DFT results

## Cr6GaP [Pm-3]
PBEsol+DMFT results
largest local d moment surviving at long times in the paramagnet: 0.125 μ_B
highest instantaneous on-site magnetic moment of the d electrons: 1.942 μ_B
quasiparticle mass enhancement: 1.263

## Na2TaN2 [P-3m1]
DFT-PBEsol results
total magnetic moment per atom: 0.00 μB/atom

## Yb4OCl6 [P6_3mc]
DFT (r2SCAN) results
E_hull: 0.0 meV atom⁻¹
cohesion energy: 4.43 eV per atom
ρ_calc: 6.32 g/cm3
formation enthalpy with spin-orbit coupling: -2.684 eV per atom

## RbLaS2 [R-3m]
r2SCAN+rVV10 and r2SCAN results
frequency of the strongest IR mode: 168 cm^-1
intensity of the strongest IR band: 1202 km/mol
total infrared absorption intensity: 1482 km/mol
highest polar LO phonon frequency: 286 cm^-1

## C7H7BrO2 [P2_1]
r2SCAN+rVV10 results
electron density-of-states effective mass: 7.3 m_e
conduction-band effective DOS at room temperature: 5e+20 cm^-3
energy distance from the lowest conduction band to the next: 0.00 eV
mh*: 9.7 m_e
hole DOS effective mass: 9.2 m_e
VB effective density of states at room temperature: 7e+20 cm^-3

## AlSnBrCl4 [C2/m]
r2SCAN+rVV10 shifted to the HSE06 gap results
nb(589 nm): 1.85
principal refractive index at 589 nm (axis inclined 32° to c): 1.86
real part of the refractive index at 589 nm with the electric field 57° off the a axis: 1.91

## BaCoRuGe2 [I-4m2]
DFT (r2SCAN) results
worst-axis ρ0λ: 33.5 ×10⁻¹⁶ Ω m²

## Sc4Mo2Si3C3 [C2/c]
DFT (r2SCAN) results
DOS at the Fermi level: 0.26 per eV per atom

## Ca4ZrN4 [P-43m]
r2SCANh results
atomic volume: 17.1 Å3/atom

## Ta2CoNiIr2Zn2 [P-4m2]
DFT (r2SCAN) results
Bader volume averaged over Ta sites: 12.7 Å³
Bader volume averaged over Co sites: 12.3 Å³
Bader volume averaged over Ni sites: 12.5 Å³
Bader volume averaged over Ir sites: 20.3 Å³
Bader volume averaged over Zn sites: 11.0 Å³

## La2MgGa [P4/mmm]
DFT (r2SCAN) results
bulk elastic modulus: 41 GPa

## ErAgW2O8 [C2/m]
DFT (r2SCAN) results
remark: 4f levels left out
E_hull: 0.0 meV atom⁻¹
ρ_calc: 8.54 g/cm3
formation enthalpy with spin-orbit coupling: -2.464 eV per atom

## CaAu2Si2 [I4/mmm], on the lattice of CaAu2Ge2
hybrid DFT (HSE06) results
remark: without LO-TO splitting
maximum zone-center phonon frequency (no LO-TO splitting): 378 cm^-1

## RhGeO4 [Cmmm]
WC results
electronic density of states near the Fermi level (within about 0.2 eV): 0.475 states/eV per atom

## ZrPt5Zn4 [P4/mmm]
DFT (r2SCAN) results
imaginary part of the interband dielectric function at 0.5 eV: 70
imaginary part of the interband dielectric function at 0.75 eV: 34
imaginary part of the interband dielectric function at 1 eV: 24
imaginary part of the interband dielectric function at 1.25 eV: 22
imaginary part of the interband dielectric function at 1.5 eV: 26
imaginary part of the interband dielectric function at 2 eV: 18

## BeZn2Te3 [P3m1]
DFT (r2SCAN) results
heat of formation: -0.51 eV per atom

## SiC [P3m1]
DFT (r2SCAN) results
lowest Γ-point phonon frequency excluding acoustic modes (imaginary reported as negative): 172.0 cm^-1
orientationally averaged electronic relative permittivity εr,∞: 6.584
static refractive index n(0) averaged over directions: 2.566
signed birefringence (nε − nω): 0.036
experimental value: SiC (6H, P63mc): refractive index 2.8 (at 400 nm); SiC (F-43m): electronic permittivity 6.52; SiC (phase not stated): size of the birefringence 0.043 (single crystal, at 589 nm)

## Ti deposited on InAlP2 (001)
DFT (r2SCAN) results
interface energy per unit area: -1.53 J/m^2

## CuGeIrS4 [Imma]
DFT (r2SCAN) results
remark: without LO-TO splitting
maximum zone-center phonon frequency (no LO-TO splitting): 418 cm^-1

## NaTaS3 [C2/c]
DFT (r2SCAN) results
Bader volume averaged over Na sites: 9.3 Å³
Bader volume averaged over Ta sites: 12.0 Å³
Bader volume averaged over S sites: 30.6 Å³

## ZrInAl [I41/amd]
DFT (r2SCAN) results
intensity reflection coefficient at 450 nm: 50 %
intensity reflection coefficient at 550 nm: 53 %
intensity reflection coefficient at 633 nm: 52 %
intensity reflection coefficient at 650 nm: 52 %

## SrBiS2F [P4/nmm]
GW (G0W0@r2SCAN) results
calculated minimum vertical gap between the valence and conduction bands: 1.41 eV
spectral weight of the quasiparticle peak at the VBM: 0.75
renormalisation factor Z at the conduction-band minimum: 0.77
calculated electronic band gap Eg with SOC included: 0.90 eV
calculated smallest direct gap including spin–orbit coupling (SOC): 0.90 eV
experimental value: optical gap 1.07 eV (at an unstated temperature, by optical absorption, on a powder), band gap 1.07 eV (tetragonal layered, powder, optical absorption)

## ε-Ti2N [P42/mnm], (310) surface
DFT-PBEsol results
E_vac − EF: 4.09 eV

## valentinite (Sb2O3), substitutional aluminum on the antimony site (Al_Sb)
hybrid DFT (HSE06) results
remark: further charges may be stable
(0/2−) thermodynamic transition level above the valence band edge: 2.76 eV
(0/2−) thermodynamic transition level below the conduction band edge: 0.44 eV